Task: estimate the LDA result for B1 ZnO.
Answer: directionally averaged linear coefficient of thermal expansion (CTE) at 300 K 12.51 ppm/°C, Grüneisen γ(300 K) 2.082, heat capacity at 300 K under constant pressure 43.58 J/(mol K) and 298.15 K entropy 46.42 J/(mol K)
When ZnO (Fm-3m) is measured, the linear thermal expansion coefficient is 15.9 10⁻⁶/K (nanostructure, 298 K, X-ray powder diffraction). When ZnO (P63mc) is measured, the Grüneisen parameter is 0.64 (298 K), the heat capacity is 40.8 J/(mol K) (291 K) and the standard entropy is 44 J/(mol K) (298 K).

Q: What does PBEsol give for Y3ScB8 (P6/mmm)?
A: The directionally averaged linear coefficient of thermal expansion (CTE) at 300 K is 5.972 ppm/°C, the Grüneisen γ(300 K) is 1.228, the heat capacity at 300 K under constant pressure is 214.1 J/(mol K) and the 298.15 K entropy is 172.6 J/(mol K).

Q: What does PBEsol give for tetragonal Ca2TeS (P4/mmm)?
A: The directionally averaged linear coefficient of thermal expansion (CTE) at 300 K is 21.13 ppm/°C, the Grüneisen γ(300 K) is 2.084, the heat capacity at 300 K under constant pressure is 98.92 J/(mol K) and the 298.15 K entropy is 147.72 J/(mol K).

Q: What does PET-OMAD-S (machine-learned potential) give for half-Heusler LiZnAs (F-43m)?
A: The directionally averaged linear coefficient of thermal expansion (CTE) at 300 K is 17.31 ppm/°C, the Grüneisen γ(300 K) is 1.361, the heat capacity at 300 K under constant pressure is 69.45 J/(mol K) and the 298.15 K entropy is 90.12 J/(mol K).

Q: What does LDA give for sylvite (KCl)?
A: The directionally averaged linear coefficient of thermal expansion (CTE) at 300 K is 28.73 ppm/°C, the Grüneisen γ(300 K) is 1.512, the heat capacity at 300 K under constant pressure is 50.06 J/(mol K) and the 298.15 K entropy is 77.40 J/(mol K).
Measurements on it find a linear thermal expansion coefficient of 36 10⁻⁶/K (293 to 333 K), a Grüneisen parameter of 1.6 (298 K, thermal expansion), a heat capacity of 51.3 J/(mol K) (298.15 K, evaluated compilation) and a standard entropy of 82.55 J/(mol K) (298 K).

Task: estimate the PBEsol result for rhombohedral NaNbO3 (R3c).
Answer: directionally averaged linear coefficient of thermal expansion (CTE) at 300 K 8.746 ppm/°C, Grüneisen γ(300 K) 1.114, heat capacity at 300 K under constant pressure 100.45 J/(mol K) and 298.15 K entropy 105.90 J/(mol K)
As measured, NaNbO3 (rhombic, Pbcm) has a standard entropy of 117 J/(mol K) (298 K).

Q: What does PBEsol give for rock-salt CsCl (Fm-3m)?
A: The directionally averaged linear coefficient of thermal expansion (CTE) at 300 K is 36.37 ppm/°C, the Grüneisen γ(300 K) is 1.627, the heat capacity at 300 K under constant pressure is 51.82 J/(mol K) and the 298.15 K entropy is 104.66 J/(mol K).
In experiments on CsCl (Pm-3m), the linear thermal expansion coefficient is 55.5 10⁻⁶/K (298 to 573 K, thermomechanical analyser), the Grüneisen parameter is 1.98 (298.15 K, thermodynamic), the heat capacity is 52.48 J/(mol K) (300 K) and the standard entropy is 101 J/(mol K) (298.15 K, evaluated compilation).

Task: estimate the LDA result for ScAlN2 (C2/m).
Answer: directionally averaged linear coefficient of thermal expansion (CTE) at 300 K 5.458 ppm/°C, Grüneisen γ(300 K) 1.258, heat capacity at 300 K under constant pressure 69.08 J/(mol K) and 298.15 K entropy 51.84 J/(mol K)

Q: What does PET-OMAD-S (machine-learned potential) give for tetragonal In2SbP (P-4m2)?
A: The directionally averaged linear coefficient of thermal expansion (CTE) at 300 K is 5.898 ppm/°C, the Grüneisen γ(300 K) is 0.691, the heat capacity at 300 K under constant pressure is 94.44 J/(mol K) and the 298.15 K entropy is 154.56 J/(mol K).

Q: What does PBEsol give for AuCu3-type ScIn3 (Pm-3m)?
A: The directionally averaged linear coefficient of thermal expansion (CTE) at 300 K is 18.81 ppm/°C, the Grüneisen γ(300 K) is 2.012, the heat capacity at 300 K under constant pressure is 101.68 J/(mol K) and the 298.15 K entropy is 169.72 J/(mol K).

Q: What does PBEsol give for cubic La4P3Se (Pm-3m)?
A: The directionally averaged linear coefficient of thermal expansion (CTE) at 300 K is 9.088 ppm/°C, the Grüneisen γ(300 K) is 1.484, the heat capacity at 300 K under constant pressure is 193.04 J/(mol K) and the 298.15 K entropy is 276.32 J/(mol K).

Task: estimate the PBEsol result for rhombohedral cesium lanthanum sulfide (CsLaS2) (R-3m).
Answer: directionally averaged linear coefficient of thermal expansion (CTE) at 300 K 13.86 ppm/°C, Grüneisen γ(300 K) 1.340, heat capacity at 300 K under constant pressure 97.12 J/(mol K) and 298.15 K entropy 159.20 J/(mol K)